Simulation summary

We ran HSE06 on SnZr2C MAX phase and found that its DOS near EF (about ±0.2 eV) is 0.309 states/eV per atom.
We ran r2SCAN+rVV10 on RbKEu2As2 (space group P4mm) and found that its electron mass m* in the basal (ab) plane is 0.89 mₑ and its c-axis electron effective mass is 0.66 mₑ.
We ran r2SCAN on BaZnSi3O8 (space group P-1) and found that its G is 32.3 GPa, its Young's modulus (Y) is 85.7 GPa, its Poisson ratio is 0.33, its density is 3.64 g/cm³, its bulk modulus (K) is 78.5 GPa and its universal anisotropy index A^U is 1.2.
When RbF·H2O (space group Pnma) is calculated with r2SCAN, the G is 9.0 GPa, the Young's modulus (Y) is 23.8 GPa, the Poisson ratio is 0.32, the density is 2.94 g/cm³, the bulk modulus (K) is 22.4 GPa and the universal anisotropy index A^U is 0.76.
When ordered In1.75Ga0.25Sn (space group C2/m) is calculated with r2SCAN, the L* is 93, the CIELAB a* is 0.00, the b* value is 0.00 and the C* is 0.00.
We ran HSE06 on Bi2O2S (space group Pnnm) and found that its unit-cell parameter a is 3.914 angstrom, its cell parameter along the b axis is 11.93 angstrom, its c-axis length is 3.833 angstrom, its density is 8.945 g/cm³, its average nearest-neighbor distance is 2.350 angstrom and its d_min(S–first shell) is 2.983 angstrom. Measurements on it find a = 3.874 Å (X-ray diffraction, on the paper's own axes).
We ran EAM (force field) on Cu5Pd (space group Cmmm) and found that its cell volume per atom is 12.4 A^3/atom.
We ran HSE06 on CaMg2Bi2 (space group P-3m1) and found that its calculated bandgap is 1.03 eV.
When Ti8Zn2CaO19 (space group P1) is calculated with r2SCAN shifted to the HSE06 gap, the principal refractive index at 589 nm (axis inclined 27° to c) is 2.29, the n(589 nm) at 39° from the b axis is 2.33 and the principal refractive index at 589 nm (44° from a) is 2.34.
We ran r2SCAN + SOC on Co4Fe3 (space group R-3m) and found that its magnetocrystalline anisotropy K is -0.52 MJ/m³, its magnetic anisotropy energy (MAE) is -0.036 meV per magnetic atom and its spin-only saturation magnetization μ₀M_s is 2.35 T.
We ran r2SCAN on Sn3Fe2Mn (space group Cmmm) and found that its Mn 3d orbital occupancy per atom is 5.8, its centre of gravity of the occupied Mn 3d states with respect to the Fermi energy is -2.64 eV, its Fe 3d orbital occupancy per atom is 6.8, its centre of gravity of the occupied Fe 3d states with respect to the Fermi energy is -2.63 eV, its Sn 5s orbital occupancy per atom is 1.5 and its centre of gravity of the occupied Sn 5s states with respect to the Fermi energy is -7.90 eV.
We ran r2SCAN+U on MgFeAlCr3O8 (space group P1) and found that its B/G is 2.40, its speed of longitudinal sound waves is 8.13 km s⁻¹, its vt is 4.21 km s⁻¹, its average elastic wave velocity vm is 4.71 km s⁻¹, its Debye temperature (ΘD) is 646 K and its minimum lattice thermal conductivity is 2.0 W/(m K).
When the Ga3ZnON3 (1-10) surface (space group P1) is calculated with r2SCAN, the surface formation energy is 1.43 J/m2.
We ran PBEsol+DMFT on Mo2Mn (space group I4/mmm) (remark: not the ground state) and found that its largest screened d-shell local moment in the paramagnetic phase is 1.776 μB, its highest instantaneous on-site magnetic moment of the d electrons is 2.641 μB and its quasiparticle mass enhancement 1/Z is 2.938.
We ran r2SCAN on PdCuAl2 (space group P4/mmm) and found that its plasma frequency is 6.79 eV, its root-mean-square Fermi velocity is 11.0 ×10⁵ m/s, its ρλ is 11.9 ×10⁻¹⁶ Ω m², its min. plasma freq. is 6.14 eV, its Drude plasma energy (maximum over directions) is 7.10 eV and its figure of merit ρλ along the optimal transport axis is 11.1 ×10⁻¹⁶ Ω m².
When the Sm3RbF10 (100) surface (space group Fm-3m) (terminated by Sm over half a plane of Rb and 4 F, from the bulk band edges) is calculated with r2SCAN (remark: 4f levels left out), the surface EA is 0.41 eV.